Computed values

Ba2FeSbO6 (space group Fm-3m, cubic) by r2SCAN+U => isochoric heat capacity (50 K) 34 J/(mol K), isochoric heat capacity (100 K) 95 J/(mol K), isochoric heat capacity (200 K) 171 J/(mol K), isochoric heat capacity (298 K) 205 J/(mol K), isochoric heat capacity (600 K) 236 J/(mol K), isochoric heat capacity (1000 K) 244 J/(mol K)
La-Cu-Sn compound La2Cu3Sn (space group Fmmm, orthorhombic) by DFT-r2SCAN => energy above hull 88 meV/atom, cohesive energy 4.16 eV/atom, states at Fermi level 0.69 per eV per atom, unenhanced Sommerfeld coefficient 9.66 mJ/(mol K²), density 6.98 g/cm³, formation energy with spin-orbit coupling -0.364 eV/atom
GeSi2S6 (space group C2/c, monoclinic) by DFT-r2SCAN => vibrational entropy (50 K) 24.3 J/(mol K), vibrational entropy (100 K) 73.8 J/(mol K), vibrational entropy (200 K) 162.9 J/(mol K), vibrational entropy (298 K) 232.2 J/(mol K), vibrational entropy (600 K) 374.4 J/(mol K), vibrational entropy (1000 K) 486.0 J/(mol K)
La2N (space group R-3m) by r2SCAN+rVV10 => energy above hull 27 meV/atom, cohesive energy 5.47 eV/atom, states at Fermi level 0.32 per eV per atom, unenhanced Sommerfeld coefficient 2.25 mJ/(mol K²), density 6.19 g/cm³
Pd-Cu-Al compound PdCu2Al (space group P4/mmm, tetragonal) by DFT-PBEsol => lowest optical phonon at the zone centre (negative if imaginary) 141.4 cm⁻¹, mean linear thermal expansion coefficient at 300 K 13.04 10⁻⁶/K, mean Grüneisen parameter at 300 K 2.122, heat capacity at constant pressure at 300 K 96.52 J/(mol K), entropy at 298.15 K 126.68 J/(mol K)
titanium oxide Ti4O5 (space group I4/m, tetragonal) by r2SCAN+U => volume at 300 K 10.67 Å³/atom, density at 300 K 4.69 g/cm³, static bulk modulus 179 GPa, bulk modulus at 0 K 174 GPa, bulk modulus at 300 K 172 GPa, heat capacity at constant pressure at 300 K 175.5 J/(mol K)
Sn5SbSe4 (space group I4/m, tetragonal) by r2SCAN+rVV10 => energy above hull 57 meV/atom, cohesive energy 3.42 eV/atom, states at Fermi level 0.31 per eV per atom, unenhanced Sommerfeld coefficient 7.3 mJ/(mol K²), density 6.31 g/cm³, formation energy with spin-orbit coupling -0.320 eV/atom
Sr-Ag-Al compound SrAgAl4 (space group Cmcm, orthorhombic) by DFT-r2SCAN => energy above hull 112 meV/atom, cohesive energy 3.32 eV/atom, states at Fermi level 0.23 per eV per atom, unenhanced Sommerfeld coefficient 3.24 mJ/(mol K²), density 4.09 g/cm³
Ba3CoSn2O9 (space group P-3m1) by r2SCAN+U => vibrational entropy (50 K) 26 J/(mol K), vibrational entropy (100 K) 99 J/(mol K), vibrational entropy (200 K) 248 J/(mol K), vibrational entropy (298 K) 363 J/(mol K), vibrational entropy (600 K) 600 J/(mol K), vibrational entropy (1000 K) 786 J/(mol K)
Li5Al4 (space group P-3m1) by r2SCAN, harmonic => ratio of the lowest phonon gap's upper edge to its lower (1 if there is no gap) by r2SCAN 1, zero-point energy by r2SCAN 50.4 meV per atom, vibrational entropy at 298 K by r2SCAN 197.1 J/(mol K)
Ti-Mo-Al compound Ti3MoAl2 (space group Cmmm, orthorhombic) by PBEsol+DMFT => electronic heat capacity coefficient γ 6.468 mJ/(mol K²)
Y2ScAs3 (space group I4/mmm) by DFT-r2SCAN => energy above hull 33 meV/atom, cohesive energy 5.19 eV/atom, states at Fermi level 0.09 per eV per atom, unenhanced Sommerfeld coefficient 1.26 mJ/(mol K²), density 5.29 g/cm³
TaRu2In (space group Fm-3m) by PBEsol+DMFT => electronic heat capacity coefficient γ 0.820 mJ/(mol K²)
alpha-Fe2O3 (space group R-3c, rhombohedral) by harmonic phonons (r2SCAN+U, with PBEsol+U's Born charges) => vibrational entropy at 298 K by r2SCAN+U 85.0 J/(mol K), harmonic heat capacity at 298 K by r2SCAN+U 95.5 J/(mol K), lowest phonon among the waves that double the cell (negative if imaginary) by r2SCAN+U 123 cm⁻¹, ratio of the lowest phonon gap's upper edge to its lower (1 if there is no gap) by r2SCAN+U 1, highest phonon at Γ without the LO shift by r2SCAN+U 661 cm⁻¹, most imaginary phonon (negative, or 0 if there is none) by r2SCAN+U 0 cm⁻¹ [measured: standard entropy 21.5 cal/(mol K) (α, 298 K), heat capacity 100 J/(mol K) (hematite), highest zone-centre phonon 614 cm⁻¹ (corundum-type alpha, powder, Raman)]
Ni3GeTe2 (space group P63/mmc) by PBEsol+DMFT => electronic heat capacity coefficient γ 10.080 mJ/(mol K²)
TlSCN (space group Pbcm) by DFT-r2SCAN => vibrational entropy (50 K) 39.6 J/(mol K), vibrational entropy (100 K) 76.4 J/(mol K), vibrational entropy (200 K) 122.0 J/(mol K), vibrational entropy (298 K) 152.4 J/(mol K), vibrational entropy (600 K) 211.2 J/(mol K), vibrational entropy (1000 K) 258.0 J/(mol K) [measured: standard entropy 163 J/(mol K) (298 K)]
MgZrCu3 (space group Cmcm) by DFT-r2SCAN => energy above hull 83 meV/atom, cohesive energy 3.91 eV/atom, states at Fermi level 0.54 per eV per atom, unenhanced Sommerfeld coefficient 6.40 mJ/(mol K²), density 6.61 g/cm³
Na2SrMg(PO4)2 (space group C2/c, monoclinic) by DFT-r2SCAN => isochoric heat capacity (50 K) 42 J/(mol K), isochoric heat capacity (100 K) 116 J/(mol K), isochoric heat capacity (200 K) 200 J/(mol K), isochoric heat capacity (298 K) 246 J/(mol K), isochoric heat capacity (600 K) 309 J/(mol K), isochoric heat capacity (1000 K) 333 J/(mol K)
gamma-Sr2GeSe4 by r2SCAN+rVV10 => vibrational entropy (50 K) 46.2 J/(mol K), vibrational entropy (100 K) 116.9 J/(mol K), vibrational entropy (200 K) 217.0 J/(mol K), vibrational entropy (298 K) 282.1 J/(mol K), vibrational entropy (600 K) 401.8 J/(mol K), vibrational entropy (1000 K) 490.0 J/(mol K)
SnAs2Po4 (space group R-3m, rhombohedral) by r2SCAN+rVV10 => energy above hull 76 meV/atom, cohesive energy 2.74 eV/atom, states at Fermi level 0.05 per eV per atom, unenhanced Sommerfeld coefficient 0.84 mJ/(mol K²), density 8.47 g/cm³
SnTi3Se6Te2 (space group P3m1, trigonal), under 4.5 GPa by PBEsol+DMFT => electronic heat capacity coefficient γ 10.93 mJ/(mol K²)
TiNiIrSn (space group I-4m2) by PBEsol+DMFT => electronic heat capacity coefficient γ 28.196 mJ/(mol K²)
Nb-Ir-Al compound Nb2IrAl3 (space group P63/mmc, hexagonal) by PBEsol+DMFT => electronic heat capacity coefficient γ 8.316 mJ/(mol K²)
lanthanum gallium silicide La3Ga2Si3 (space group Cmcm, orthorhombic) by DFT-r2SCAN => energy above hull 75 meV/atom, cohesive energy 4.67 eV/atom, states at Fermi level 0.45 per eV per atom, unenhanced Sommerfeld coefficient 8.40 mJ/(mol K²), density 5.62 g/cm³
Ce-Cd compound CeCd11 (space group Pm-3m, cubic) by DFT-r2SCAN => cohesive energy 1.50 eV/atom, states at Fermi level 0.30 per eV per atom, unenhanced Sommerfeld coefficient 8.4 mJ/(mol K²), density 8.38 g/cm³
nickel copper telluride NiCuTe (space group F-43m, cubic), (1 1 0)-oriented surface, 6.1 Å slab by PBEsol+DMFT => electronic heat capacity coefficient γ 7.479 mJ/(mol K²)
strontium gallium silicide Sr3Ga2Si4 (space group C2/m, monoclinic) by DFT-r2SCAN => energy above hull 76 meV/atom, cohesive energy 3.74 eV/atom, states at Fermi level 0.10 per eV per atom, unenhanced Sommerfeld coefficient 2.16 mJ/(mol K²), density 4.03 g/cm³
La4ON2 (space group R-3m, rhombohedral) by r2SCAN+rVV10 => energy above hull 32 meV/atom, cohesive energy 6.03 eV/atom, states at Fermi level 0.37 per eV per atom, unenhanced Sommerfeld coefficient 6.09 mJ/(mol K²), density 6.72 g/cm³
lithium magnesium boride LiMg7B16 (space group P6/mmm, hexagonal) by r2SCAN, quasi-harmonic to first order, at constant pressure, with the electrons' part, if any => heat capacity at constant pressure at 300 K by r2SCAN 401 J/(mol K)
La2Rh4SbAs3 (space group P-4m2, tetragonal) by DFT-r2SCAN => energy above hull 62 meV/atom, cohesive energy 5.07 eV/atom, states at Fermi level 0.53 per eV per atom, unenhanced Sommerfeld coefficient 12.6 mJ/(mol K²), density 8.86 g/cm³, formation energy with spin-orbit coupling -0.987 eV/atom
Rh-Ir-Au compound Rh2IrAu (space group P4/mmm, tetragonal) by DFT-r2SCAN => energy above hull 72 meV/atom, cohesive energy 5.30 eV/atom, states at Fermi level 0.84 per eV per atom, unenhanced Sommerfeld coefficient 7.92 mJ/(mol K²), density 16.72 g/cm³, formation energy with spin-orbit coupling 0.033 eV/atom
Fe2Co3Ga (space group P-3m1) by r2SCAN, harmonic => vibrational entropy at 298 K by r2SCAN 151.8 J/(mol K), highest phonon at Γ without the LO shift by r2SCAN 289 cm⁻¹, most imaginary phonon (negative, or 0 if there is none) by r2SCAN 0 cm⁻¹, lowest optical phonon at Γ (negative if imaginary) by r2SCAN 110 cm⁻¹, mean phonon frequency by r2SCAN 224 cm⁻¹, zero-point energy by r2SCAN 41.6 meV per atom